{"compound": "AgZr2", "space_group": "I4/mmm", "system": "-0.75% biaxial strain in the (001) plane", "method": "AM05", "volume [Å³/atom]": 20.5, "experimental value": "unstrained AgZr2 (I4/mmm): volume = 21.08 Å³/atom (diffraction)"}
{"compound": "La2MoO6", "space_group": "C2", "method": "HSE06", "formation energy [eV/atom]": -2.94}
{"compound": "MgAu2Ga", "space_group": "P63/mmc", "method": "PBE", "volume [Å³/atom]": 18.7, "experimental value": "volume = 17.91 Å³/atom (297 K, diffraction)"}
{"compound": "spinel S4Sc2Zn", "method": "an optimally tuned hybrid (PBE-based)", "tuned share of exact exchange at short range [%]": 30.7, "spread of the Wannier function that it's tuned on [Å²]": 2.19}
{"compound": "F2HK", "space_group": "C2", "method": "r²SCAN", "density [g/cm³]": 2.42, "energy above competing phases [meV/atom]": 9, "cohesive energy [eV/atom]": 3.65, "experimental value": "F2HK (I4/mcm): density = 2.37 g/cm³"}
{"compound": "Se4Sn2Sr", "space_group": "Ama2", "method": "r2SCAN+rVV10", "formation energy [eV/atom]": -0.94}
{"compound": "type-A epitaxial NiSi2 on 3 × 10²⁰ cm⁻³ doped Si with 1/3 phosphorus occupancy in plane 0", "method": "PBEsol", "work of separation [J/m²]": 2.53, "Fermi level's depth in the slab's own bands [eV]": 0.00}
{"compound": "BiF6PbTl", "space_group": "P3m1", "method": "r2SCAN+rVV10", "volume [Å³/atom]": 17.9}
{"compound": "Th(PO4)F", "space_group": "Pnma", "method": "r²SCAN", "magnetic moment [μB/atom]": 0.00}
{"compound": "K2MnO4", "space_group": "C2/m", "method": "r2SCAN+U+rVV10", "density [g/cm³]": 2.90, "energy above competing phases [meV/atom]": 17, "experimental value": "K2MnO4 (Pnma): density = 2.8 g/cm³ (296 K)"}
{"compound": "MnTi", "space_group": "Pm-3m", "method": "PBE", "density [g/cm³]": 6.37, "energy above competing phases [meV/atom]": -32, "cohesive energy [eV/atom]": 4.83, "states at Fermi level [per eV per atom]": 1.05}
{"compound": "MnCrF6", "space_group": "C2/c", "method": "a test of r2SCAN+U's magnetic order (no splitting calculated)", "mean altermagnetic splitting in HSE06 [eV]": 0.000}